Simulation summary

DFT-HSE06 run on SnS2 (P63/mmc), (0001) surface, ending in S over Sn, from the bulk band edges finished: surface EA = 5.11 eV; vs experimental value: SnS2 (P-3m1): surface electron affinity 4.2 eV
r2SCAN+rVV10 run on Cs₂Ce₂SnS₆ (C2/m) finished: ΔEf = -1.64 eV per atom
DFT-r2SCAN run on LiCa₂NSe (P4/mmm) finished: electron mass m* in the basal (ab) plane = 0.45 mₑ, effective mass of electrons along the crystallographic c axis = 0.36 mₑ
r2SCAN+U run on KAg₂₃Ni₇AuF₄₈ (P1̄) (remark: the magnetic order is undecided) finished: site magnetic moment (max.) = 1.70 μ_B, magnetisation μ0M = 0.07 T, absolute spin polarisation at the Fermi level = 99 %
DFT-r2SCAN run on Ce₃UN₆ (R3̄) finished: V/N = 16.1 A^3/atom
SevenNet-l3i5 (machine-learned potential) run on KInO₂ (R3̄m) finished: ΔEf = -1.31 eV per atom
DFT-r2SCAN run on Sc₄CuGa (Cm) finished: magnetisation μ0M = 0.19 T, spin polarisation at the Fermi level = 24 %
r2SCAN+rVV10 run on L-antimony(III) oxyfluoride finished: distance to the convex hull = 0.0 meV per atom, cohesive energy Ec = 4.12 eV per atom, theoretical density = 5.38 g/cm^3, DFT+SOC formation energy = -1.931 eV per atom
r2SCAN, from the optical spectrum run on Y3N2 (Pnma) finished: plasma frequency of the conduction electrons = 2.70 eV
vdW-DF-C09 run on AgAuSn (F4̄3m) (remark: doubtful: it includes the strain energy of another functional's geometry) finished: ΔEf = 0.03 eV per atom
DFT-r2SCAN run on TaVW (101) surface (Imma), terminated by half a plane of Ta over VW₂ finished: work function = 4.08 eV
DFT-r2SCAN run on Bi₂MoO₆ (P4₂/mnm) (remark: has imaginary modes; without LO-TO splitting) finished: ω_max(Γ) = 761 1/cm; vs experimental value: Bi2MoO6 (gamma, Pca21): highest zone-centre phonon 853 cm⁻¹ (powder, Raman)
DFT-r2SCAN run on LaAg₂TeO₆ (P2₁/c) finished: calculated band gap = 0.00 eV
DFT-r2SCAN run on Ho₂Zn(SO₄)₂(TeO₃)₂ (011) surface (P1̄), terminated by O over half a plane of S₂O₂, O, O and Ho finished: outward shift δz of outer O atoms with respect to mid-slab = -0.11 angstrom
r2SCAN+rVV10 run on Sr₃In₂O₅Br₂ (I4/mmm) finished: VB1–VB2 splitting = 0.00 eV
DFT-r2SCAN run on Ga₂Al₂P₃Sb (P3m1) finished: frequency of the lowest Γ-point optical mode (negative values denote imaginary frequencies) = 49.69 1/cm, directionally averaged lattice thermal conductivity κL at 300 K = 30.09 W m⁻¹ K⁻¹, κL (⊥ c, 300 K) = 37.42 W m⁻¹ K⁻¹, c-axis phonon thermal conductivity κph at T = 300 K = 15.42 W m⁻¹ K⁻¹, orientation-averaged phonon thermal conductivity at 300 K for isotopically pure material = 30.73 W m⁻¹ K⁻¹